Li2Mg2(SO4)3 (Pbcn), interstitial Mg, in the growth that favours it most; r2SCAN with HSE06 band edges (remark: further charges may be stable); defect formation energy ΔH_D,q (q = +2, E_F = E_V) -4.37 eV
trigonal YSc2N3 (P-3m1, trigonal), yttrium vacancy; r2SCAN with HSE06 band edges; no-phonon line energy for hole trapping by the defect in charge state +2 0.53 eV; relaxation energy for hole capture in charge state +2 0.98 eV; average vibrational quantum for hole capture by a center of charge +2 34 meV; lower bound to the Huang-Rhys S factor for hole capture at a centre in charge state +2 28.7; crossing-point barrier for nonradiative multiphonon hole capture by the center in charge state +2 0.05 eV
orthorhombic Rb2AsO3F (Pnma, orthorhombic); DFT (r2SCAN); energy above the convex hull 0.0 meV/atom; cohesive energy per atom 3.98 eV per atom; mass per unit volume 3.76 g/cm^3
triclinic C20H28CoNa2O26 (P-1, triclinic); r2SCAN+U+rVV10; C24 -0.2 GPa; C25 -0.6 GPa; C26 -11.1 GPa; C34 -1.2 GPa; C35 -2.8 GPa; C36 2.7 GPa
monoclinic Cu2Pt3O8 (C2/m, monoclinic); r2SCAN+U; max. atomic-sphere spin moment m_s 0.68 μ_B
Sr2CdGe2OS6 (P-421m); DFT-PBE; length of lattice vector a 9.757 angstrom; length of lattice vector c 6.280 angstrom; vs experiment: a = 9.608 Å (single crystal, 296 K, single-crystal X-ray diffraction)
trigonal BaCu2GeSe4 (P3121, trigonal); r2SCAN+rVV10 and r2SCAN; longitudinal e_max 0.04 C/m2; piezoelectric coefficient d_33 maximized over crystal orientation 0.7 pC/N; maximum shear piezoelectric response d_shear 1.6 pC/N; magnitude of d_h 0.0 pC/N; largest longitudinal piezoelectric voltage constant 6.9 mV m/N; (k_t²)_max 0.0 %
rhombohedral Ga2Sc2AlN5 (R3m, rhombohedral), under 12 GPa; DFT-PBEsol; min. optical phonon freq. at Γ (imag. as negative) 114.7 1/cm; ⟨ε_∞⟩ 8.931; mean long-wavelength refractive index 2.989